First-principles data

compound; symmetry; method; phonon entropy at 50 K [J/(mol K)]; phonon entropy at 100 K [J/(mol K)]; phonon entropy at 200 K [J/(mol K)]; phonon entropy at 298 K [J/(mol K)]; phonon entropy at 600 K [J/(mol K)]; phonon entropy at 1000 K [J/(mol K)]; experiment
S₃Sr; P4̄2₁m, No. 113; DFT-r2SCAN; 14.8; 45.6; 95.2; 130.0; 196.0; 246.0; -
Ca2SiO4; P21/c; DFT-r2SCAN; 4.9; 25.9; 78.4; 123.9; 224.0; 307.3; standard entropy = 127.7 J/(mol K) (β (larnite), 298 K)
Rh2O3(II)-type Fe2O3; Pbcn; r2SCAN+U; 2.5; 15.5; 52.0; 86.5; 161.5; 222.5; Fe2O3 (α, R-3c): standard entropy = 87.4 J/(mol K) (298 K)
HgLiPS₄; I4̄, No. 82; DFT-r2SCAN; 39.9; 84.7; 158.9; 214.9; 326.9; 413.7; -
Mg3MoN4; C2/m; DFT-r2SCAN; 4.0; 20.0; 71.2; 120.8; 235.2; 331.2; -
Hf₂MnSe₆Tl₂; C2/m, No. 12; r2SCAN+rVV10; 96; 217; 383; 487; 675; 815; -
O₁₂TeTl₆; R3̄, No. 148; DFT-r2SCAN; 57; 160; 338; 481; 777; 1011; -
GeNaO₅Sb; C2/c, No. 15; DFT-r2SCAN; 9.6; 36.8; 99.2; 152.0; 268.0; 364.0; -
NiSc₂; Fd3̄m, No. 227; DFT-r2SCAN; 11.1; 34.8; 75.0; 102.3; 153.0; 190.8; -
B₂Ba₂MnO₆; R3̄m, No. 166; r2SCAN+U; 23; 74; 165; 236; 388; 517; -
Ba₂MnSe₂Te; Pnma, No. 62; r2SCAN+rVV10; 43.8; 112.2; 203.4; 260.4; 363.6; 439.8; -
Ir₂Si; Pnma, No. 62; DFT-r2SCAN; 8.4; 29.7; 66.3; 92.4; 142.2; 179.7; -
BeO; P6₃/m, No. 176; DFT-r2SCAN; 0.2; 1.4; 7.4; 15.8; 39.8; 62.2; BeO (P63mc): standard entropy = 14.14 J/(mol K) (298.15 K)
Cu₈O₇; I4̄m2, No. 119; DFT-r2SCAN; 30; 100; 236; 345; 576; 760; -
Mg₃O₆W; R3̄, No. 148; DFT-r2SCAN; 8; 34; 105; 171; 318; 438; -
Ca₂Cu₂HfS₅; C2/m, No. 12; DFT-r2SCAN; 35; 107; 232; 320; 487; 613; -
B₆Ba; Pm3̄m, No. 221; DFT-r2SCAN; 4.2; 17.5; 46.9; 78.4; 163.1; 242.2; standard entropy = 24.52 cal/(mol K) (298 K)
orthorhombic MoO₃; -; r2SCAN+rVV10; 5.2; 18.4; 48.8; 74.8; 132.0; 179.2; standard entropy = 77.72 J/(mol K) (298.15 K, evaluated compilation)
Mn₂O₇Pt₂; Fd3̄m, No. 227; r2SCAN+U; 11; 47; 132; 206; 368; 502; -
langasite-type Ga₃O₁₄Si₂Sr₃Ta; -; DFT-r2SCAN; 34; 126; 306; 458; 789; 1063; -
Mo5As4; I4/m; DFT-r2SCAN; 14.4; 68.4; 178.2; 258.3; 408.6; 521.1; -
CdCsTbTe₃; Cmcm, No. 63; r2SCAN+rVV10; 64.8; 142.2; 237.6; 295.8; 399.6; 475.8; -
Cs₂Ni₃S₄; Fmmm, No. 69; DFT-r2SCAN; 45.9; 110.7; 218.7; 296.1; 445.5; 558.0; -
PtIn6Si2O9; Fm-3m; DFT-r2SCAN; 36; 122; 288; 416; 688; 905; -